Measured properties

compound, source, Néel temperature [K]
"InPtTm (P-62m, by specific heat and neutron diffraction, on a polycrystal)", measured, 3.5
"Sr2Cu(ClO)2 (I4/mmm, by neutron scattering)", measured, 256
"C2NiTm (Amm2, of the Tm moments, in a field of 1 T, by magnetic susceptibility, on a polycrystal, for Tm)", measured, 5
"ErZrSb (I4/mmm, by neutron diffraction)", measured, 13